Computed values

| compound | symmetry | case | functional | computed VBM–CBM gap [eV] | measured |
|---|---|---|---|---|---|
| PbLaY₃Ge₃O₁₃ | P6₃ | - | hybrid DFT (HSE06) | 5.41 | - |
| LaFeSi3 | Fmm2 | - | hybrid DFT (HSE06) | 0.00 | - |
| Sn4Ge7Si | P3m1 | -1% biaxial strain in the (0001) plane | DFT (r2SCAN) | 0.00 | - |
| K₂SrSiO₄ | I4̄2m | - | GW (G0W0 from r2SCAN) | 5.50 | - |
| GaIn4As5 | Imm2 | - | GW (G0W0 from r2SCAN) | 0.45 | In0.8Ga0.2As (alloy, zinc blende, F-43m): band gap 0.51 eV (film, 300 K, photoluminescence) |
| ZnAl₂Se₄ | Pm | - | hybrid DFT (HSE06) | 2.15 | ZnAl2Se4 (I-4): band gap 3.52 eV (13 K, optical energy gap) |
| Ra2CrNbO6 | Fm-3m | - | hybrid DFT (HSE06) | 3.65 | - |
| LaScSe3 | Pnma | - | DFT (r2SCAN) | 1.65 | - |
| In₂Sc₃Ga₂As₇ | I4mm | - | hybrid DFT (HSE06) | 0.00 | - |
| C₄H₁₁B₁₀ClNO₃Re | P1 | - | r2SCAN+rVV10 | 2.78 | - |
| K₂Pb₂S₃ | I2₁3 | - | hybrid DFT (HSE06) | 2.23 | - |
| Fe₈Co₂Si(100) slab | C2/m | 13.7 Å thick | r2SCAN+rVV10 | 0.00 | - |
| wurtzite BeSe | - | +1.5% shear deformation between [11̄00] and [112̄0] | DD-r2SCANH | 4.58 | unstrained BeSe (adamantine, F-43m): band gap 4.3 eV (300 K) |
| K₃TeF₇ | Cm | - | hybrid DFT (HSE06) | 5.76 | - |
| ScAlN2 | P-4m2 | - | GW (G0W0 from PBE) | 3.15 | - |
| EuCuOSe | P4/nmm | - | hybrid DFT (HSE06) | 0.00 | - |
| Ca₂AlCrO₅ | Ima2 | - | hybrid DFT (HSE06) | 4.01 | - |
| Ta₂W₃Si₁₀(100) slab | C2/m | 12.5 Å thick | hybrid DFT (HSE06) | 0.00 | - |
| RbAg2SbS4 | P3221 | on the r2SCAN+rVV10 structure | PBE0 | 2.38 | - |
| LaGaO3 | I4/mcm | - | hybrid DFT (HSE06) | 4.87 | LaGaO3 (Pnma): band gap 4.4 eV |
| CaLaAuSe3 | P21/m | - | hybrid DFT (HSE06) | 0.56 | - |
| Pb₄Zr₃TiO₁₂ | R3m | - | hybrid DFT (HSE06) | 4.02 | - |
| FeSi | Pm3̄m | biaxially strained by -1% in the (111) plane | MS0 | 0.00 | unstrained FeSi (ε, B20, P213): band gap 0.06 eV |
| Sc₃FeCo₂ | P4/mmm | - | DFT (r2SCAN) | 0.00 | - |